First-principles data

Task: estimate the PBEsol+DMFT result for Nb2VSi2 [P4/mbm].
Answer: Sommerfeld coefficient 13.545 mJ/(mol K²)

Task: estimate the PBEsol+DMFT result for SrRhIrGe2 [I-4m2].
Answer: Sommerfeld coefficient 3.150 mJ/(mol K²)

Q: What does PBEsol+DMFT give for corundum-type V2O3 [R-3c] (at 9 GPa)?
A: The Sommerfeld coefficient is 64.05 mJ/(mol K²).

Task: estimate the PBEsol+DMFT result for TiVS2 [P-3m1].
Answer: Sommerfeld coefficient 11.220 mJ/(mol K²)

Q: What does PBEsol+DMFT give for CoNiZn2 [P4/mmm]?
A: The Sommerfeld coefficient is 6.592 mJ/(mol K²).

Q: What does PBEsol+DMFT give for VTe2 [P-6m2] (+2% biaxial strain in (0001), no Poisson relaxation)?
A: The Sommerfeld coefficient is 22.566 mJ/(mol K²).

Task: estimate the PBEsol+DMFT result for VCrNi8 [P4/m].
Answer: Sommerfeld coefficient 41.13 mJ/(mol K²)

Q: What does PBEsol+DMFT give for Sc2TiO [P6_3/mmc] (+2% biaxial strain in (0001), no Poisson relaxation)?
A: The Sommerfeld coefficient is 9.864 mJ/(mol K²).

Q: What does PBEsol+DMFT give for the (110) surface of Hf3Mn2Ag [P4/mmm] (8.8 Å film)?
A: The Sommerfeld coefficient is 30.534 mJ/(mol K²).

Q: What does PBEsol+DMFT give for VW [Fd-3m]?
A: The Sommerfeld coefficient is 5.666 mJ/(mol K²).

Q: What does PBEsol+DMFT give for a (1 0 0)-oriented surface of Ni5Ge [Cmmm] (film 3.5 angstroms in thickness)?
A: The Sommerfeld coefficient is 75.24 mJ/(mol K²).

Q: What does PBEsol+DMFT give for Ti2VIr [Fm-3m]?
A: The Sommerfeld coefficient is 24.864 mJ/(mol K²).

Task: estimate the PBEsol+DMFT result for Ni5S8 [C2/m].
Answer: Sommerfeld coefficient 23.45 mJ/(mol K²)

Experimentally, unstrained NbB2 (P6/mmm) has a Sommerfeld coefficient of 2.361 mJ/(mol K²).
Task: estimate the PBEsol+DMFT result for hexagonal NbB2 (+0.8% biaxial strain parallel to (10-10)).
Answer: Sommerfeld coefficient 2.751 mJ/(mol K²)

Q: What does PBEsol+DMFT give for the (11-20) surface of Co2Al5 [R-3m] (4.1 Å film)?
A: The Sommerfeld coefficient is 74.90 mJ/(mol K²).

Task: estimate the PBEsol+DMFT result for TiSnPtSe6 [P312] (pressurized to 6 GPa).
Answer: Sommerfeld coefficient 3.726 mJ/(mol K²)

Q: What does PBEsol+DMFT give for the (110) surface of RhPtNiGa [F-43m] (4.2 Å film)?
A: The Sommerfeld coefficient is 34.736 mJ/(mol K²).

Task: estimate the PBEsol+DMFT result for CoPt2Al4 [R-3m].
Answer: Sommerfeld coefficient 2.828 mJ/(mol K²)

Q: What does PBEsol+DMFT give for Hf2CoN [Cmcm] (-2.4% axial strain in the [010] direction)?
A: The Sommerfeld coefficient is 8.052 mJ/(mol K²).

When unstrained NiSi (Pnma) is measured, the Sommerfeld coefficient is 1.73 mJ/(mol K²).
Task: estimate the PBEsol+DMFT result for MnP-type NiSi [Pnma] (-1% biaxial strain in the (100) plane).
Answer: Sommerfeld coefficient 1.164 mJ/(mol K²)

Q: What does PBEsol+DMFT give for Ni2In-type Co2Ge?
A: The Sommerfeld coefficient is 13.590 mJ/(mol K²).

Q: What does PBEsol+DMFT give for V3Ta2NbC6 [P4mm]?
A: The Sommerfeld coefficient is 14.84 mJ/(mol K²).

Q: What does PBEsol+DMFT give for MgPtPd4 [Cmmm]?
A: The Sommerfeld coefficient is 15.030 mJ/(mol K²).

In the lab, unstrained Pd (Fm-3m) shows a Sommerfeld coefficient of 9.4 mJ/(mol K²).
Q: What does PBEsol+DMFT give for fcc Pd (-1.5% biaxial strain parallel to (111))?
A: The Sommerfeld coefficient is 6.337 mJ/(mol K²).

Q: What does PBEsol+DMFT give for NiCuTe [F-43m] (-1% biaxial strain parallel to (001))?
A: The Sommerfeld coefficient is 4.359 mJ/(mol K²).

Task: estimate the PBEsol+DMFT result for Ti2NbCo [Cmmm].
Answer: Sommerfeld coefficient 11.796 mJ/(mol K²)

Q: What does PBEsol+DMFT give for Co4Ru5 [I4/mmm]?
A: The Sommerfeld coefficient is 36.846 mJ/(mol K²).

Q: What does PBEsol+DMFT give for NbW [P4/mmm]?
A: The Sommerfeld coefficient is 2.926 mJ/(mol K²).

Task: estimate the PBEsol+DMFT result for Hf2Mo [P-3m1].
Answer: Sommerfeld coefficient 9.978 mJ/(mol K²)

Task: estimate the PBEsol+DMFT result for a (10-10)-oriented surface of Co2NiGa3 [P-3m1] (film 3.5 angstroms in thickness).
Answer: Sommerfeld coefficient 59.316 mJ/(mol K²)

Q: What does PBEsol+DMFT give for NbVGe2Sb2 [P4mm]?
A: The Sommerfeld coefficient is 5.628 mJ/(mol K²).

Q: What does PBEsol+DMFT give for AgCuN2 [C2/m]?
A: The Sommerfeld coefficient is 5.420 mJ/(mol K²).